Computed values

Fe11O12 (P-1) / r2SCAN+U / E_hull 40 meV/atom / mass density 5.63 g/cm³
Tl3VO4 (Imm2), holes / r2SCAN + spin-orbit coupling / maximum power factor divided by relaxation time at 300 K 9.4 ×10¹⁰ W/(m K² s) / maximum power factor divided by relaxation time at 600 K 29 ×10¹⁰ W/(m K² s) / maximum power factor divided by relaxation time at 900 K 43 ×10¹⁰ W/(m K² s)
Pb2(CN2)Cl2 (C2/m) / r2SCAN meta-GGA / formation energy per atom -0.61 eV atom⁻¹
Lu₂CBr₂ (No. 164) / r2SCAN+rVV10 / conduction-band effective mass parallel to the ab plane 0.33 mₑ / electron effective mass along [001] 2.5 mₑ
Ga₂ZnCu₂S₅ (No. 8), +2.4% (010) biaxial strain / HSE06 hybrid DFT / computed Eg 1.56 eV
Ce₂Ba₃O₅F₂ (No. 139) / r2SCAN+U / E_hull 106 meV/atom / mass density 5.57 g/cm³
CrCl₂F₄ (No. 12) / r2SCAN+rVV10 / N(EF) 0.47 per eV per atom
AgRhCa₂ (No. 123) / r2SCAN meta-GGA / ε1 at 633 nm -8.6 / imaginary part of the dielectric function at 633 nm 10
SnPt₆Y (No. 123) / r2SCAN meta-GGA / formation energy per atom -0.72 eV atom⁻¹
GeSiAs₂ (No. 156) / r2SCAN+D4 / formation energy per atom -0.06 eV atom⁻¹
BaTeSe (Cc), at 300 K / r2SCAN+rVV10 / wavenumber below which modes carry 50% of the heat in a polycrystal with 100 nm grains 29 1/cm / wavenumber below which modes carry 90% of the heat in a polycrystal with 100 nm grains 81 1/cm
Tl2Cu3RuF12 (C2/m), 99Ru Mössbauer spectrum / r2SCAN meta-GGA / Ru IS vs. Ru metal -0.34 mm/s / ruthenium nuclear quadrupole coupling e²Qq 1.63 mm/s / zz component of the Ru electric-field-gradient tensor in its principal axis system 21.0 ×10²¹ V/m² / EFG asymmetry parameter η at the Ru site 0.89
Y6RuTe2 (P-62m) / r2SCAN+rVV10 / interband part of Im ε(ω) at a photon energy of 0.5 eV 74 / interband part of Im ε(ω) at a photon energy of 0.75 eV 46 / interband part of Im ε(ω) at a photon energy of 1 eV 31 / interband part of Im ε(ω) at a photon energy of 1.25 eV 23 / interband part of Im ε(ω) at a photon energy of 1.5 eV 19 / interband part of Im ε(ω) at a photon energy of 2 eV 13
BiSF (No. 186) / r2SCAN meta-GGA / K0 49 GPa
Fm-3m Co(111)/P6₃/mmc WSe₂(0001) / r2SCAN+rVV10 / closest atomic contact across the interface 2.40 Å / interface dipole (ID) 0.83 eV
GaInNa₂F₆ (No. 146) / HSE06 hybrid DFT / computed Eg 4.41 eV
SnZnYb (No. 186) / r2SCAN + spin-orbit coupling (remark: The undoped crystal's own electrons and holes change the coefficient by 10 μV/K or more up to 10²¹ per cm³ at 300 K, up to 10²¹ at 600 K and up to 10²¹ at 900 K, and the second set's often at heavier doping and lower temperature too. Those values, of which some even have their sign reversed, hang on the overlap, and on giving electrons and holes the same relaxation time. r2SCAN can close a real gap) / Seebeck coefficient at zero doping and T = 300 K -58 μV/K / Seebeck coefficient at zero doping and T = 600 K -68 μV/K / Seebeck coefficient at zero doping and T = 900 K -67 μV/K
TaScP₂ (No. 160) / r2SCAN meta-GGA / N(EF) 0.031 per eV per atom
Sn₂AgCuCa (No. 119) / r2SCAN meta-GGA / magnitude of the Cu quadrupole coupling constant 0.989 MHz / highest zero-field quadrupole resonance frequency of the Cu nuclei 0.494 MHz / zz component of the Ag electric-field-gradient tensor in its principal axis system -0.75 ×10²¹ V/m² / EFG asymmetry parameter η at the Ag site 0.00 / zz component of the Sn electric-field-gradient tensor in its principal axis system 6.40 ×10²¹ V/m² / EFG asymmetry parameter η at the Sn site 0.19
B1 MgO, r²SCAN-relaxed geometry / mTASK / computed minimum direct band gap 7.79 eV; vs experimental value: band gap 7.8 eV (rock-salt, approximate)
Eu₂O₃H₂ (No. 164) / r2SCAN+rVV10 / net spin moment 2.00 Bohr magnetons per atom
InSbTe₂ (No. 160), conduction electrons / r2SCAN + spin-orbit coupling (remark: The undoped crystal's own electrons and holes change the coefficient by 10 μV/K or more up to 10²⁰ per cm³ at 300 K, up to 10²⁰ at 600 K and up to 10²⁰ at 900 K, and the second set's often at heavier doping and lower temperature too. Those values, of which some even have their sign reversed, hang on the overlap, and on giving electrons and holes the same relaxation time. r2SCAN can close a real gap. HSE06 gives these bands no gap) / S (900 K, doping 1e+20 cm⁻³) -55 μV/K / S (900 K, doping 1e+21 cm⁻³) -106 μV/K
Al₂MnSi (No. 14) / r2SCAN meta-GGA / mass density 3.84 g/cm³ / energy relative to competing phases 90 meV/atom / energy of cohesion 3.93 eV atom⁻¹
Ga₃RhCa₂ (No. 194) / r2SCAN meta-GGA / worst-axis ρ0λ 22.7 ×10⁻¹⁶ Ω m²
La2MgS4 (Pnma), at 300 K / r2SCAN+rVV10 / wavenumber below which vibrational modes carry 50% of the heat current 33 1/cm / wavenumber below which vibrational modes carry 90% of the heat current 99 1/cm
CdCu₂GeS₄ (No. 42) / r2SCAN meta-GGA / volume per atom 19.8 Å³ per atom; vs experimental value: CdCu2GeS4 (Pmn21): volume 19.85 Å³/atom (diffraction)
Ti3ZnC2 (P63/mmc) / r2SCAN meta-GGA / K0 155 GPa
CoCa₂Te₄O₁₀Cl₂ (No. 2) / r2SCAN+U / mean atoms-in-molecules (AIM) charge on Ca 1.66 e / mean atoms-in-molecules (AIM) charge on Co 1.37 e / mean atoms-in-molecules (AIM) charge on Te 2.35 e / mean atoms-in-molecules (AIM) charge on Cl -0.74 e / mean atoms-in-molecules (AIM) charge on O -1.26 e
GeS₂ (No. 122), W incorporated on the Ge sublattice (WGe), substitution level 1/10 / DFT-LDA (remark: doubtful: it includes the strain energy of another functional's geometry) / energy of substitution 1.01 eV
selenium replacing silicon at the interface between Sc₃Si₅(11-20) and Si(001), 1.12 x 10^14 cm^-2 / HSE06 hybrid DFT (remark: an idealized interface; the same calculation in r2SCAN failed its lab check) / impurity energy at the interface relative to the Si interior -3.00 eV / interface segregation energy with respect to a bulk-like site in Sc₃Si₅ -0.71 eV / transfer energy from bulk Si to bulk Sc₃Si₅ -2.29 eV / n-SBH shift relative to the undoped interface 0.05 eV
RuNaRb₂F₆ (No. 225) / HSE06 hybrid DFT / computed Eg 2.70 eV
CaFe₂P₄O₁₄ (No. 2) / HSE06 hybrid DFT / largest absolute integrated magnetization in any Fe atomic sphere 4.08 Bohr magnetons